DFT results

According to r2SCAN meta-GGA, Mg5Se4Te in R3m has a softest optical mode frequency at q = 0 (negative if unstable) of 31.79 cm-1.
According to r2SCAN+rVV10, In(101) on TiO2-terminated BaTiO$_{3}$(001) has an interlayer distance at the interface of 2.47 Å.
According to r2SCAN+rVV10, RbPrTe$_{4}$ in No. 125 has an atomic volume of 37 Å³ per atom. Measurements on it find a volume of 36.39 Å³/atom (diffraction).
According to r2SCAN meta-GGA, the Mössbauer signal from 99Ru nuclei in Sc2RuPdC in P4/mmm, no. 123 has a δ(Ru) relative to metallic Ru of -0.05 mm/s, a nuclear quadrupole coupling constant of ruthenium of -1.87 mm/s, a principal EFG component V$_{zz}$ at the Ru site of -24.2 ×10²¹ V/m² and a Ru-site field-gradient asymmetry parameter of 0.00.
According to r2SCAN+rVV10 with HSE06 band edges, an α-MoGe$_{2}$(001) contact on monoclinic ZrO$_{2}$(11-1) (remark: this method failed a lab check: a barrier's change between two metals on one substrate) has a Schottky barrier Φ$_{n}$ of 1.27 eV and a Schottky barrier Φ$_{p}$ of 3.93 eV.
At the r2SCAN meta-GGA level, Sr7Sn3O2 in Cmmm shows a volumetric mass density of 4.88 g/cc, a formation energy with respect to competing phases of 99 meV atom⁻¹, a crystal binding energy relative to isolated atoms of 3.78 eV per atom and a DOS(E$_{F}$) of 0.35 per eV per atom.
At the r2SCAN+U+rVV10 level, CsKMn$_{2}$Br$_{6}$ in No. 15 shows a total magnetic moment per atom of 0.0 μ_B/atom.
According to r2SCAN+rVV10, a neutral missing Zn atom ($\mathrm{v_{Zn}}$) in ZnBr$_{2}$ in No. 142 (Zn-rich) has an E$_{f}$ (unrelaxed) of 5.20 eV and a change in total magnetic moment of 2 Bohr magnetons.
According to r2SCAN meta-GGA, BaNiC in No. 139 has an atomic volume of 21 Å³ per atom.
According to r2SCAN+rVV10, ThIr$_{2}$CdBi$_{2}$ in No. 115 has an atomic volume of 25 Å³ per atom.
According to HSE06 hybrid DFT, Ge(SO$_{3}$)$_{2}$(010) surface in No. 14 (O termination above O, S, O and Ge, from the bulk band edges) has a surface electron affinity χ of 5.7 eV.
At the PBEsol+DMFT level, VNiCoGa in No. 216 (on the lattice of VIrCoGa) shows a long-time d-shell moment in the paramagnet (maximum over sites) of 0.637 Bohr magnetons, a max. d-shell μ$_{inst}$ of 1.968 Bohr magnetons and a quasiparticle mass renormalisation of 1.851.
At the r2SCAN meta-GGA level, La$_{5}$Ni$_{5}$Zn$_{2}$ in No. 12 shows an average interband ε₂ between 800 and 2500 nm of 39.
According to r2SCAN with HSE06 band edges, B vacancy in LiBO2 in I-42d has a transition level ε(-2/-3) measured from the VBM of 4.34 eV and a transition level ε(-2/-3) measured down from the CBM of 4.88 eV.
According to r2SCAN+rVV10 with HSE06 band edges, a Te antisite on the Zn site ($\mathrm{Te_{Zn}}$) in ordered Cd$_{0.75}$Zn$_{0.25}$Te in No. 121 (remark: further charges may be stable) has a free-to-bound emission linewidth at 300 K (electron capture in charge state +1) of 0.34 eV.
According to HSE06 hybrid DFT, AuGeBi in P3m1 has an atomic volume of 24 Å³ per atom.
According to r2SCAN+rVV10, F-43m ScAuSn(110) on Fd-3m Si(110) has a work of separation (WoS) of 2.26 J m⁻², a minimum interfacial distance of 2.47 Å and an interface dipole of -0.850 eV.
According to r2SCAN+rVV10, Ba$_{4}$Sb$_{2}$O in No. 107 has a P$_{s}$ of 8.9 μC cm⁻², a switching energy barrier ΔE (upper limit) of 3.7 meV atom⁻¹, a potential-well depth of the polar phase (upper limit) of 3.7 meV atom⁻¹, an intrinsic coercive field E$_{c}$ (upper bound) of 2.9 MV/cm and an energy difference ΔE (non-polar reference minus polar structure) of 3.7 meV atom⁻¹.
According to r2SCAN with HSE06 band edges, a missing Sb atom ($\mathrm{v_{Sb}}$) in half-Heusler HfCoSb (in the growth that favours it most) has a defect formation energy E^f for a mid-gap Fermi level of 4.78 eV.
At the HSE06 hybrid DFT level, Sb substituting for Ge (6-fold site) in Al6Ge5 in R-3c (1 in 30) (remark: doubtful: the cell isn't fully relaxed) shows a theoretical largest gap near E$_{F}$ of 0.876 eV and a theoretical HOMO-LUMO energy gap ΔE$_{HL}$ of 0.000 eV.
According to r2SCAN meta-GGA, Ba2MgAgAl4 in C2/m (+1.6% uniaxial strain along [010]) (remark: doubtful: the k-mesh, or the interpolation on it, may be too coarse) has a shortest Ag–neighbor distance in the first coordination shell of 2.655 Å and a first-shell Ag bond distance (max.) of 2.691 Å.
According to HSE06 hybrid DFT, a missing Al atom ($\mathrm{v_{Al}}$) in ordered In$_{0.25}$Al$_{0.75}$Sb in No. 215 has a transition level ε(+3/+1) measured from the VBM of 0.12 eV, a transition level ε(+3/+1) measured down from the CBM of 1.39 eV, a transition level ε(+1/-1) measured from the VBM of 0.44 eV, a transition level ε(+1/-1) measured down from the CBM of 1.06 eV, a transition level ε(-1/-2) measured from the VBM of 0.73 eV and a transition level ε(-1/-2) measured down from the CBM of 0.77 eV.
At the r2SCAN meta-GGA level, the (111) surface of Sc6Os7Al8Si8 in Fm-3m shows a surface energy σ of 1.7 J m⁻².
At the HSE06 hybrid DFT level, Au3Mg4 in I4/mmm (+2.4% biaxial strain in the (110) plane) shows a theoretical energy band gap of 0.0 eV.
At the r2SCAN meta-GGA level, Cu2AlBiO6 in R3 (remark: without LO-TO splitting) shows a highest optical phonon frequency at Γ of 581 cm-1.
According to the study of a defect in DD-RSH-CAM (with r2SCAN's lattice and size correction), interstitial Cl ($\mathrm{Cl_{i}}$) in Zn$_{5}$Al$_{2}$S$_{8}$ in No. 119 has a DD-RSH-CAM donor ionization energy of 1.98 eV, an E$_{A}$ − E$_{VBM}$ of the defect (DD-RSH-CAM) of 2.26 eV and a DD-RSH-CAM depth of the defect's deepest level from the nearer band edge of 1.98 eV.
At the PET-OMat-S (machine-learned potential) level, BaSr$_{3}$Mg$_{4}$Ag$_{4}$ in No. 38 shows a S-wave velocity of the polycrystalline material of 1.642 km s⁻¹ and a Debye temperature from elastic constants of 176.7 K.
According to r2SCAN meta-GGA, BaAg$_{5}$Cd in No. 119 has a number of electrons in occupied 5p states per Ba atom of 6.0, a DOS-weighted average of E − E$_{F}$ over occupied Ba 5p states of -13.85 eV, a number of electrons in occupied 4d states per Ag atom of 9.9, a DOS-weighted average of E − E$_{F}$ over occupied Ag 4d states of -4.86 eV, a number of electrons in occupied 4d states per Cd atom of 10 and a DOS-weighted average of E − E$_{F}$ over occupied Cd 4d states of -9.12 eV.
At the r2SCAN+U level, SrNiPuO6 in C2/c (at 600 K) shows a lattice thermal conductivity κ$_{L}$ in the a direction of 2.7 W/m·K, a κ$_{L}$,b of 2.7 W/m·K and a lattice thermal conductivity κ$_{l}$ in the c direction of 1.7 W/m·K.
According to rVV10, C$_{8}$H$_{6}$N$_{2}$O$_{2}$Se$_{4}$ in No. 2 (remark: doubtful) has an effective mass of electrons of 0.69 m_0.
According to r2SCAN meta-GGA, Sr$_{2}$MnPt$_{4}$Sb$_{3}$ in No. 115 has a volumetric mass density of 10.2 g/cc.
According to r2SCAN+rVV10 shifted to the HSE06 gap, Cs$_{2}$LiCaBr$_{5}$ in No. 36 has a refractive index n (λ → ∞) of 1.70, an electronic dielectric constant of 2.88, a n(589 nm) of 1.72, a zero-frequency electronic birefringence Δn(0) of 0.013, a Δn(589 nm) of 0.015 and an Abbe value of 38.